{"formula": "Ca6AgAu3", "sg": "No. 11", "xc": "r2SCAN", "mean atomic volume [A^3/atom]": 29.2}
{"formula": "GeSi6C", "sg": "No. 156", "case": "(0001) biaxial strain, ε = +0.5%", "xc": "GFN1-xTB (tight binding)", "mean atomic volume [A^3/atom]": 19.7}
{"formula": "NaO3", "sg": "No. 44", "xc": "r2SCAN", "mean atomic volume [A^3/atom]": 12.9, "experimental value": "volume 13.33 Å³/atom (diffraction)"}
{"formula": "Sr2CrTiO6", "sg": "C2/m", "xc": "r²SCAN+U", "mean atomic volume [A^3/atom]": 11.5}
{"formula": "HfN", "sg": "No. 189", "xc": "PBEsol", "mean atomic volume [A^3/atom]": 12.5, "experimental value": "HfN (Fm-3m): volume 11.53 Å³/atom (diffraction)"}
{"formula": "AgSeO3", "sg": "P21/m", "xc": "MACE-MPA-0 (machine-learned potential)", "mean atomic volume [A^3/atom]": 13.6}
{"formula": "Cu2SiTeS2", "sg": "No. 36", "xc": "r2SCAN", "mean atomic volume [A^3/atom]": 20.1}
{"formula": "SrMg9Al3", "sg": "No. 12", "xc": "r2SCAN", "mean atomic volume [A^3/atom]": 22.5}
{"formula": "Sr2AlNbO6", "sg": "No. 225", "xc": "SOGGA", "mean atomic volume [A^3/atom]": 11.7}
{"formula": "TaW6", "sg": "No. 166", "xc": "HSE12s", "mean atomic volume [A^3/atom]": 16.0}
{"formula": "La3Pt2Sn3", "sg": "Cmcm", "xc": "r2SCAN", "mean atomic volume [A^3/atom]": 26.3}
{"formula": "K2CaBr4", "sg": "No. 12", "xc": "PBEsol", "mean atomic volume [A^3/atom]": 32.7}
{"formula": "ordered Y3AsTe0.5Se1.5", "sg": "No. 12", "xc": "r²SCAN+rVV10", "mean atomic volume [A^3/atom]": 24.8}
{"formula": "ordered SbSeBr0.5Cl0.5", "sg": "No. 6", "xc": "rev-vdW-DF2", "mean atomic volume [A^3/atom]": 29.0}
{"formula": "V2CoOs", "sg": "No. 123", "xc": "LDA", "mean atomic volume [A^3/atom]": 12.3}
{"formula": "Ag2In", "sg": "No. 15", "xc": "r2SCAN", "mean atomic volume [A^3/atom]": 18.9}